Simulation summary

1. MgRh2Sr2 [P4/mbm]: r²SCAN states at the Fermi level per eV per atom of its element (Sr 4d) 0.18, states at the Fermi level per eV per atom of its element (Rh 4d) 0.31
2. GeInO3 [P-31m]: TASK calculated band gap 3.53 eV
3. LaPtZn [P-6m2]: optB88-vdW lowest optical phonon at the zone centre (negative if imaginary) 74.19 cm⁻¹
4. Ga5Ir6Zr [Cmmm]: r²SCAN plasma frequency 4.79 eV, rms Fermi velocity 7.41 ×10⁵ m/s, resistivity times mean free path 16.3 ×10⁻¹⁶ Ω m², lowest plasma frequency 3.90 eV, highest plasma frequency 5.94 eV, resistivity times mean free path along best axis 10.3 ×10⁻¹⁶ Ω m²
5. O3-type CrKO2: r2SCAN+U Curie Weiss temperature -9.3 K [experiment: Curie-Weiss temperature -220 K (from the magnetic susceptibility)]
6. Ge6MoVW [Fmm2], (100) face, 4.6 Å film: PBEsol+DMFT largest lasting moment of a d shell in the paramagnet 0.288 μB, largest instantaneous moment of a d shell 1.923 μB, mass enhancement of the quasiparticles 1.135
7. NixGe1−xO (x = 0.625) [Fm-3m], randomly substituted solid solution: r2SCAN+U (remark: The cell didn't keep the structure that is given, since its atoms moved up to 1.1 Å from their sites and it was strained by 5%, so its values are those of a distorted form) mixing energy -64.2 meV/atom, interaction parameter -0.548 eV per shared site, density 5.84 g/cm³, volume above Vegard's law 8.1 %
8. Pt (111) on wurtzite-structured GaN (10−10): r2SCAN+rVV10 with HSE06 band edges electron barrier 1.76 eV [experiment: Pt on GaN: Schottky barrier for electrons 1 eV (film, n-type, MBE-grown, ideality factor 1.7-2.0, I-V)]
9. Nb2O5 [P-1], at 16 GPa: DD-RSH-CAM calculated band gap 4.19 eV [experiment: Nb2O5 (phase not stated) at ambient pressure: band gap 3.4 eV (approximate)]
10. BiS2 [P21], (101) face, S termination above Bi: r2SCAN+rVV10 tensile surface stress averaged over directions -0.1 N/m
11. NaOSbSr2 [P4/mmm]: G0W0@r2SCAN (with r2SCAN's spin-orbit coupling added) calculated least direct gap by G0W0 with spin-orbit coupling 1.42 eV, calculated excess of the least direct gap over the band gap by G0W0 with spin-orbit coupling 0.00 eV
12. MoSSe [P-3m1]: r2SCAN+rVV10 thermal expansion at 300 K (a) 6.6 ppm/K, thermal expansion at 300 K (b) 6.6 ppm/K, thermal expansion at 300 K (c) 7.8 ppm/K
13. MgO6Sb2 [P-31m]: r²SCAN elastic constant C33 154.3 GPa, elastic constant C44 58.20 GPa, Poisson's ratio (Hill average) 0.270, longitudinal speed of sound in a polycrystal 6.279 km/s, transverse speed of sound in a polycrystal 3.525 km/s, elastic Debye temperature 515.4 K
14. Hg2Mg3Se5 [I-4m2], hole carriers: HSE06 + SOC Seebeck coefficient at 900 K (doping 1e+18 per cm³) 681 μV/K, Seebeck coefficient at 900 K (doping 1e+19 per cm³) 484 μV/K, Seebeck coefficient at 900 K (doping 1e+20 per cm³) 288 μV/K, Seebeck coefficient at 900 K (doping 1e+21 per cm³) 107 μV/K
15. MoO6Sr2Ta [I4/m]: r2SCAN+U (remark: has imaginary modes; without LO-TO splitting) highest zone-center phonon 834 cm-1
16. AlIr2TaY [I-4m2]: r²SCAN field gradient Vzz (Y) 7.60 ×10²¹ V/m², field gradient's asymmetry (Y) 0.00, field gradient Vzz (Ta) 5.38 ×10²¹ V/m², field gradient's asymmetry (Ta) 0.00, quadrupole coupling size (Ta) 412 MHz, highest NQR line (Ta) 88.4 MHz
17. WNi2Zn [P4/mmm]: r²SCAN field gradient Vzz (Zn) -0.23 ×10²¹ V/m², field gradient's asymmetry (Zn) 0.00, quadrupole coupling size (Zn) 0.667 MHz, highest NQR line (Zn) 0.200 MHz
18. AuCuTe [Cmcm]: PBEsol lowest optical phonon at the zone centre (negative if imaginary) 36.30 cm⁻¹
19. GaInO4Zn [R3m], lead dopant on an indium site (Pb_In), in the growth that favours it most: r2SCAN with HSE06 band edges formation energy with Fermi level at valence band top (charge +1) -1.38 eV, formation energy with Fermi level at valence band top (charge -1) 3.86 eV
20. La2MgSnO6 [P21/c]: DD-r2SCANH with spin-orbit coupling excess of the least direct gap over the band gap by DD-r2SCANH 0.22 eV
21. O12PtSr4Zr3 [P-1], (001) face, 2 O termination above 2 Zr, from the bulk band edges: HSE06 surface ionization energy 5.74 eV
22. MgO (100) [Fm-3m]/MoTe2 (0001) [P63/mmc]: r2SCAN+rVV10 work of separation 0.419 J/m², shortest distance across 3.25 Å, interface dipole -0.0145 eV
23. InNaSe2 [R-3m], hole carriers: HSE06 + SOC Seebeck coefficient at 900 K (doping 1e+18 per cm³) 792 μV/K, Seebeck coefficient at 900 K (doping 1e+19 per cm³) 593 μV/K, Seebeck coefficient at 900 K (doping 1e+20 per cm³) 396 μV/K, Seebeck coefficient at 900 K (doping 1e+21 per cm³) 203 μV/K
24. LaOSe [I4/mmm], on the lattice of LaSO: r²SCAN mean distance to the nearest neighbour 2.353 Å, mean distance from the Se site to its first shell of neighbours 2.322 Å